With PET-OMat-S (machine-learned potential), we obtain for Hg3S2Te [Cm] a relative energy E_rel (reference: Imm2 ordering) of 0.000 meV atom⁻¹.
Calculations on Zn2Si2SbAs3 [C2] with r2SCAN meta-GGA (remark: signs depend on the cell's orientation) yield a d14 of 2.3 pC/N, a d16 of -1.7 pC/N, a d21 of -0.3 pC/N, a d22 of -0.2 pC/N, a d23 of 0.5 pC/N and a d25 of 1.1 pC/N.
Calculations on Mg3Ga2O6 [#160] with DFT (PBEsol) yield a static dielectric constant ε_0 of 11.5.
With r2SCAN+rVV10, we obtain for BaYAlSe4 [#11] an energy separation between the two highest valence bands of 0.31 eV.
Calculations on electrons in In3(BF4)F2 [#63] with HSE06 + spin-orbit coupling yield a thermoelectric power (TEP) at 300 K with doping of 1e+18 per cubic centimetre of -545 uV/K, a thermoelectric power (TEP) at 300 K with doping of 1e+19 per cubic centimetre of -348 uV/K, a thermoelectric power (TEP) at 300 K with doping of 1e+20 per cubic centimetre of -163 uV/K and a thermoelectric power (TEP) at 300 K with doping of 1e+21 per cubic centimetre of -46 uV/K.
With r2SCAN meta-GGA, we obtain for YAgZn3 [Cmcm] a mean Bader basin volume V_Bader of Y of 17.2 Å³, a mean Bader basin volume V_Bader of Ag of 22.7 Å³ and a mean Bader basin volume V_Bader of Zn of 17.7 Å³.
With HSE06+D3, we obtain for a sheet of NiO2 (bilayer, 180° twist, O on top of Ni) an ionisation energy of 9.69 eV.
With r2SCANh, we obtain for orthorhombic GeS [Pnma] a static dielectric constant ε_0 of 14.0. Experiment gives it a static permittivity of 25.1 (along c).
Calculations on Ba2Cu4Te4O11Cl4 [#2] with r2SCAN+U yield a magnetic moment per atom of 0.00 μ_B/atom.
With DFT (PBEsol), we obtain for AgInTe2 [#122] (uniaxially strained by +0.75% along [110]) (remark: doubtful: the gap is so narrow that the bands may be crossed or inverted) a theoretical minimum direct energy gap of 0.070 eV. In experiments on unstrained AgInTe2 (I-42d), the smallest direct gap is 1.12 eV (300 K, absorption).
Calculations on ordered Ga1.75Al0.25NP [#156] (sheared by +3.38% between the [0001] and [11-20] axes) with PET-OMat-S (machine-learned potential) yield an E(ε) − E(0) of 2.768 meV atom⁻¹ and a shear stress component of 1.630 GPa.
With r2SCAN meta-GGA, we obtain for HfRh2Si2 [I4/mmm] a K_0 of 210 GPa.
Calculations on CdBeSe2 [#33] with r2SCAN+rVV10 yield a ρ_calc of 5.28 g/cm3, an energy above the convex hull of competing phases of 20 meV atom⁻¹ and a cohesive energy of 3.47 eV atom⁻¹.
With PBE0, we obtain for BaFeSeO6 [#149] a magnetic moment per atom of 0.22 μ_B/atom.
Calculations on Hf2CuGe [#11] with r2SCAN meta-GGA yield a mean Bader basin volume V_Bader of Hf of 15.4 Å³, a mean Bader basin volume V_Bader of Cu of 18.1 Å³ and a mean Bader basin volume V_Bader of Ge of 21.7 Å³.
With r2SCAN meta-GGA, we obtain for Sc2AuZn2 [Cm] a d_NN(Zn–Zn) of 2.61 angstrom, a shortest Au–Zn distance of 2.73 angstrom, a shortest Sc–Au distance of 2.77 angstrom and a shortest Sc–Zn distance of 2.80 angstrom.
With r2SCAN meta-GGA, we obtain for Cu2CdGeTeS3 [Cm] a V/N of 21.8 Å³/atom.
Calculations on V6WAl2 [P-31m] with r2SCAN meta-GGA yield a V 3d electron count per atom (filled states) of 4.0, an E_F-referenced center of mass of the occupied V 3d partial DOS of -1.36 eV, a W 5d electron count per atom (filled states) of 5.0, an E_F-referenced center of mass of the occupied W 5d partial DOS of -2.52 eV, an Al 3p electron count per atom (filled states) of 2.6 and an E_F-referenced center of mass of the occupied Al 3p partial DOS of -3.01 eV.
Calculations on ZrSiO4(110) [I4_1/amd] covered by TmAu(110) [Pm-3m] with r2SCAN+rVV10 yield a minimum interfacial distance of 2.17 angstrom and an interface dipole Δ of -0.50 eV.
With r2SCAN+rVV10, we obtain for P21/m MoTe2(001) on P42/mnm GeO2(100) a minimum interfacial distance of 3.06 angstrom and an interface dipole Δ of -1.00 eV.
With r2SCAN+rVV10, we obtain for Rb2Hg(CN)4 [Fd-3m] a N 2p electron count per atom (filled states) of 3.6 and a barycentre of the filled part of the N 2p band referenced to the valence band edge E_v of -1.74 eV.
Calculations on BaMg2Sb2 [#164] with HSE06 hybrid DFT yield a theoretical band gap of 1.36 eV.
With r2SCAN meta-GGA, we obtain for Li4AlIrO6 [#5] an Al 3p projected DOS at the Fermi level (states/eV per Al atom) of 0.007, an Ir 5d projected DOS at the Fermi level (states/eV per Ir atom) of 0.75 and an O 2p projected DOS at the Fermi level (states/eV per O atom) of 0.090.
Calculations on MgAg5Ga6 [#12] with r2SCAN meta-GGA yield a formation energy per atom of 0.03 eV atom⁻¹.